Reported measurements

Cs3AlTe3 (P21/c, 28 atoms per cell, 293 K, diffraction) | experimental | unit-cell volume 1259 Å³, or 44.95 Å³ per atom